Computed values

- intermetallic Ca$_{3}$NiPd (P2$_{1}$/m): r²SCAN volume 24.9 Å³/atom
- CdMg3S2Te2 (R3m): PBEsol volume 27.8 Å³/atom
- intermetallic La$_{6}$InAgZn$_{4}$ (I4/mmm), uniaxially strained by -2.4% along [001]: PBEsol volume 25.9 Å³/atom
- gadolinium copper silver oxide (Gd$_{3}$CuAg$_{2}$O$_{6}$) (C2/m): r²SCAN volume 16.8 Å³/atom
- Ga$_{2}$Br$_{4}$ICl (Cm): r2SCAN+D3(BJ) volume 28.5 Å³/atom
- Sr3TiVO7 (I4mm): r2SCAN+U volume 12.8 Å³/atom
- Sc3Hf2Cu3 (Immm): r²SCAN volume 18.4 Å³/atom
- erbium nickel silicide (Er$_{2}$Ni$_{3}$Si$_{5}$) (Ibam): r²SCAN volume 14.6 Å³/atom
- Cd$_{4}$Zn$_{4}$Se$_{7}$Te (P3m1): PET-OMat-S (machine-learned potential) volume 27.4 Å³/atom
- rubidium gallium bromide (RbGa$_{2}$Br$_{8}$) (C2/m): r2SCAN+rVV10 volume 33.9 Å³/atom
- intermetallic Pd$_{3}$Sn$_{4}$ (C2/m): r²SCAN volume 20.6 Å³/atom
- Cs4Zn4As3P (Imm2): MACE-MPA-0 (machine-learned potential) volume 31.4 Å³/atom
- Si2CGe (P63mc), -0.75% biaxial strain in the (0001) plane: r²SCAN volume 15.0 Å³/atom
- intermetallic Ta$_{2}$CuPdAl$_{2}$ (C2/m): SevenNet-l3i5 (machine-learned potential) volume 15.3 Å³/atom
- titanium orthosilicate (Cmmm): rigid-ion Morse (force field) volume 9.4 Å³/atom
- dysprosium platinum silicide (DyPtSi) (Pnma): r²SCAN volume 18.5 Å³/atom; vs experiment: volume 18.26 Å³/atom (diffraction)